First-principles data

r2SCAN meta-GGA predicts that trigonal strontium rhodium zirconium oxide Sr4Rh2ZrO9 (space group P321, #150) has a theoretical band gap of 2.39 eV. r2SCAN meta-GGA gives tetragonal intermetallic MgIrIn4 (space group I4/mcm, #140) a theoretical band gap of 0.00 eV. r2SCAN meta-GGA predicts that tetragonal NbTi4SiSb2 (space group I4/mcm, #140) has a theoretical band gap of 0.00 eV. HISS predicts that monoclinic magnesium cadmium zinc oxide Mg2CdZnO4 (space group Cm, #8) (ε_biax = +1% in the (001) plane) has a theoretical band gap of 3.80 eV. HSE06 hybrid DFT predicts that BiGaSe3 (space group Ama2) has a theoretical band gap of 1.90 eV. HSE06 hybrid DFT gives tetragonal zirconium titanium nickel germanide ZrTiNi2Ge4 (space group P4mm, #99) (under 15 GPa) a theoretical band gap of 0.00 eV. HSE06 hybrid DFT predicts that orthorhombic RbAsO2 (space group Pbcm, #57) has a theoretical band gap of 5.18 eV. DD-r2SCANH with spin-orbit coupling predicts that ullmannite-type IrBiSe has a theoretical band gap of 0.84 eV. HSE06 hybrid DFT predicts that tetragonal barium indium tungsten oxide Ba2InWO6 (space group I4/mmm, #139) has a theoretical band gap of 1.51 eV. HSE06 hybrid DFT predicts that trigonal Re2NiZn2TeO14 (space group P-31c, #163) has a theoretical band gap of 2.81 eV. HSE06 hybrid DFT gives HfPTe (space group Immm) a theoretical band gap of 0.00 eV. r2SCAN meta-GGA gives orthorhombic intermetallic Ti5Ru6Al (space group Immm, #71) a theoretical band gap of 0.00 eV. HSE06 hybrid DFT gives tetragonal cesium potassium manganese chloride Cs2KMn2Cl7 (space group I4/mmm, #139) a theoretical band gap of 5.46 eV. DD-PBE0 predicts that monoclinic Ta2GaAlCa2O10 (space group C2, #5) has a theoretical band gap of 6.36 eV. DFT (PBEsol) predicts that rhombohedral Pb2AsI (space group R3m, #160) has a theoretical band gap of 0.00 eV. r2SCAN meta-GGA gives rhombohedral intermetallic La4MgZn2 (space group R-3m, #166) a theoretical band gap of 0.00 eV. r2SCAN-L gives orthorhombic intermetallic Nb5Mo (space group Cmmm, #65) a theoretical band gap of 0.00 eV. HSE06 hybrid DFT gives monoclinic MgAg2GeO4 (space group C2/m, #12) a theoretical band gap of 1.95 eV. r2SCAN meta-GGA predicts that HgGaO2 (space group C2/m) has a theoretical band gap of 0.53 eV. HSE06 hybrid DFT gives tetragonal vanadium telluride V3Te2 (space group I4/mmm, #139) a theoretical band gap of 0.00 eV. r2SCANh predicts that monoclinic In2Na2GeS6 (space group Cc, #9) has a theoretical band gap of 3.47 eV. When it is measured, the band gap is 3.17 eV (powder, 298 K, UV-vis diffuse reflectance). HSE06 hybrid DFT gives rhombohedral sodium lead uranium oxide Na2PbUO6 (space group R3, #146) a theoretical band gap of 2.92 eV. HSE06+D3(BJ) predicts that a 2D sheet of monoclinic Sn3Ge2S5Se5 (space group Cm, #8) (N = 2 layers) has a theoretical band gap of 0.94 eV. r2SCAN+D3(BJ) predicts that monoclinic C2HgN2O2 (space group C2/m, #12) has a theoretical band gap of 2.64 eV. PBEsol+DMFT predicts that BaPtNiAs2 (space group I-4m2) has a theoretical band gap of 0.00 eV. HSE06 hybrid DFT gives monoclinic vanadium phosphide VP4 (space group C2/c, #15) a theoretical band gap of 1.03 eV. HSEsol gives the (1 1 0) tetragonal intermetallic CrNi5Zn4 surface (space group P4/mmm, #123) (thickness t = 7.3 Å) a theoretical band gap of 0.00 eV. HSE06 hybrid DFT predicts that Fe7Si2O12 (space group C2/c) has a theoretical band gap of 0.82 eV. r2SCAN meta-GGA gives HfZrCo2 (space group P4/mmm) a theoretical band gap of 0.00 eV. HSE06 hybrid DFT predicts that rhombohedral Ni3Ge2S2 (space group R-3m, #166) has a theoretical band gap of 0.00 eV. HSE06 hybrid DFT gives monoclinic lithium thallium zirconium selenide LiTlZrSe3 (space group P2_1/m, #11) a theoretical band gap of 1.37 eV. r2SCAN meta-GGA predicts that orthorhombic PbHgAg2S2Te2 (space group Fmm2, #42) has a theoretical band gap of 0.00 eV.